Simulation summary

InMg₃Sr₂ (R3̄m) was studied in r2SCAN, where its magnitude of the Mg quadrupole coupling constant equals 1.33 MHz, its highest nuclear quadrupole resonance frequency of magnesium equals 0.383 MHz, its principal component of the electric field gradient at the indium site equals 5.71 ×10²¹ V/m², its (Vxx − Vyy)/Vzz at the In site equals 0.00, its magnitude of the In quadrupole coupling constant equals 107 MHz and its highest nuclear quadrupole resonance frequency of indium equals 17.8 MHz. Eu₂B₅O₉(OH)·H₂O (P1) was studied in r2SCAN, where its V/N equals 9.9 A^3/atom. Within r2SCAN, AlInZnY₂ (P2₁/m) is found to have a magnetization M of 0.12 μB per atom. Within rVV10, delta-Ni₂Si is found to have a bulk modulus of 188 GPa. As measured, it has a bulk modulus of 147 GPa (orthorhombic Pbnm, x-ray diffraction). Within r2SCAN, NbScEu₂O₇ (Imma) is found to have an effective density of states at the valence band edge at 300 K of 3.3e+19 cm⁻³, an energy offset ΔE to the next same-spin valence band of 0.06 eV and an energy distance to the opposite-spin VBM of 0.43 eV. SnZnAs₂ (R3m) was studied in r2SCAN + SOC (remark: The undoped crystal's own electrons and holes change the coefficient by 10 μV/K or more up to 10¹⁹ per cm³ at 300 K, up to 10²⁰ at 600 K and up to 10²⁰ at 900 K, and the second set's often at heavier doping and lower temperature too. Those values, of which some even have their sign reversed, hang on the gap, and on giving electrons and holes the same relaxation time. r2SCAN usually makes a gap too narrow. HSE06 gives these bands a gap of 0.04 eV), where its ni at 300 K equals 4.8e+18 cm⁻³, its ni at 600 K equals 2.3e+19 cm⁻³ and its ni at 900 K equals 5.4e+19 cm⁻³. Within r2SCAN, InAsO4 (I41/amd) is found to have an average self-force constant of In of 211 N/m, an average self-force constant of As of 775 N/m and an average self-force constant of O of 270 N/m. C₆H₁₃CdNO₉ (P2₁) was studied in r2SCAN+rVV10, where its E_form equals -0.84 eV atom⁻¹. Within r2SCAN + SOC, IrCo₅ (C2/m) is found to have a spin magnetization μ₀M of 1.75 T. GaCrCo₂ (P4/mmm) was studied in r2SCAN + SOC, where its spin magnetization μ₀M equals 0.86 T. Experimentally, GaCrCo2 (Fm-3m) has a saturation moment per atom of 0.7525 μB. IrLaGeO (P4/nmm) was studied in r2SCAN, where its principal component of the electric field gradient at the lanthanum site equals 3.46 ×10²¹ V/m², its (Vxx − Vyy)/Vzz at the La site equals 0.00, its magnitude of the La quadrupole coupling constant equals 17.2 MHz, its highest nuclear quadrupole resonance frequency of lanthanum equals 3.69 MHz, its principal component of the electric field gradient at the germanium site equals -3.36 ×10²¹ V/m² and its (Vxx − Vyy)/Vzz at the Ge site equals 0.00. Within r2SCAN, NiMoP₈ (P3̄1c) is found to have a calculated density of 4.53 g/cc, a formation energy with respect to competing phases of 17 meV/atom, a cohesive energy (E_coh) of 4.05 eV atom⁻¹ and a Fermi-level density of states of 0.14 per eV per atom.